## Rb2Pt intermetallic (P6_3/mmc, No. 194)
r2SCAN+rVV10 results
volume per atom: 32.2 Å3/atom

## copper vanadium chloride (CuVCl3) (P6_3/m, No. 176)
r2SCAN+rVV10 results
largest atomic magnetic moment: 2.37 Bohr magnetons
magnetization: 0.00 T
energetic preference for ferromagnetism over the lowest-lying alternative ordering: -144 meV per magnetic atom

## B2 cobalt monoaluminide
PBE results
formation energy from the elements: -0.61 eV per atom
lab value: formation enthalpy = -110 kJ/mol (thermochemical measurement)

## half-Heusler lithium zinc phosphide
r2SCAN results
average electron effective mass: 0.32 m_0

## magnesium cadmium sulfide (MgCdS2) (P-4m2, No. 115)
HSE06@PBE results
calculated lowest direct bandgap: 3.113 eV

## lithium hafnium iodide (Li2HfI6) (R3, No. 146)
r2SCAN+rVV10 results
volume per atom: 33.9 Å3/atom

## scandium indium selenide (ScInSe3) (R3m, No. 160)
r2SCAN+rVV10 results
volume per atom: 26.4 Å3/atom

## Gd2ZnSi2H (P4/mbm)
r2SCAN results
ρ: 7.03 g/cm^3
atomization energy per atom: 4.13 eV per atom
N(EF): 0.175 per eV per atom

## Ag4Mn3O8 (P4132)
r2SCAN+U results
remark: the magnetic order is undecided
largest atomic magnetic moment: 2.78 Bohr magnetons
magnetization: 0.57 T

## hafnium nitride iodide (HfNI) (R-3m, No. 166)
a calculation of effective masses (r2SCAN on HSE06+D3's structure, without spin-orbit coupling) results
average hole effective mass: 0.63 m_0
electron DOS mass: 3.01 m_0
effective electron mass mn* in the direction of lowest mass: 0.63 m_0
largest principal value of the conduction-band effective mass tensor: 17.29 m_0
interband spacing to the next-higher band at the electron band edge: 1.38 eV
m*_DOS,h: 1.41 m_0

## AlSb2Te2BrCl4 (C2/c)
r2SCAN+rVV10 results
volume per atom: 28.9 Å3/atom
lab value: volume = 28.50 Å³/atom (100 K, diffraction)

## yttrium oxide chloride (YOCl) (R-3m, No. 166)
r2SCAN+rVV10 results
total magnetic moment per atom: 0.00 μ_B/atom

## lanthanum silver oxide (La2AgO4) (Cmce, No. 64)
r2SCAN results
ρ: 6.88 g/cm^3
E_hull (compound itself excluded from the hull): -13 meV per atom
atomization energy per atom: 5.89 eV per atom
N(EF): 0.11 per eV per atom

## zirconium titanium carbide (ZrTiC) (R3m, No. 160)
PBE results
volume per atom: 15.2 Å3/atom

## calcium cobalt phosphide (Ca6CoP4) (P6_3mc, No. 186)
r2SCAN results
calculated electronic band gap: 0.00 eV

## zinc silicon nitride (ZnSiN2) (P3m1, No. 156), uniaxial strain ∥ [0001]: -1%
PBE results
strain energy per atom: 1.181 meV per atom
σ_uniaxial (tensile > 0): -3.537 GPa